Simulation summary

SCAN0 predicts that W2Mo2S7Se in P3m1 has a computed band gap of 2.01 eV.
HSE06 predicts that CaBiVO5 in P-1 has a computed band gap of 4.02 eV.
SOGGA gives LaRh2O6 in P-31m a computed band gap of 0.00 eV.
HSE06 gives Li2ZnSe2 in Pmn21 a computed band gap of 3.20 eV.
HSE06+D3 gives orthorhombic Ga2Se3 in Imm2 a computed band gap of 1.67 eV. Measurements on Ga2Se3 (β, Cc) find a band gap of 1.96 eV (300 K, indirect, electroabsorption).
r²SCAN+rVV10 gives MgZn2Se3 in Cc a computed band gap of 2.31 eV.
PBEsol0 gives AgGaGeSe4 in I-4 a computed band gap of 2.77 eV. As measured, Ag0.5Ga0.5Ge0.5Se2 (alloy, I-42d) has a band gap of 2.01 eV (UV-Vis diffuse reflectance).
r²SCAN+U predicts that Ba2CrTiO6 in I4/mmm has a computed band gap of 0.06 eV.
HSE06 predicts that cinnabar CdTe in P3121 (+1.2% shear strain between [11-20] and [0001]) (remark: doubtful) has a computed band gap of 0.85 eV. In the lab, unstrained CdTe (phase not stated) shows a band gap of 1.5 eV (unstressed).
HSE06 predicts that CaSc4O6 in Cmcm has a computed band gap of 0.00 eV.
HSE06 gives MgHg6Te7 in R3m a computed band gap of 0.17 eV.
HSE06 predicts that BaPbF6 in R-3 has a computed band gap of 5.36 eV.
LC-ωPBE predicts that Cs2Hg6S7 in P42nm (on the r2SCAN+rVV10 structure) has a computed band gap of 6.15 eV. Experiment gives it a band gap of 1.63 eV (single crystal, direct, undoped).
LDA gives Pd2Au5AgHg in Cm a computed band gap of 0.00 eV.
DD-PBE0 gives CsSnF2Br in Cm (-0.75% uniaxial strain along [010]) a computed band gap of 5.07 eV.
HSE06 gives Cs2KLaF6 in Fm-3m a computed band gap of 8.02 eV.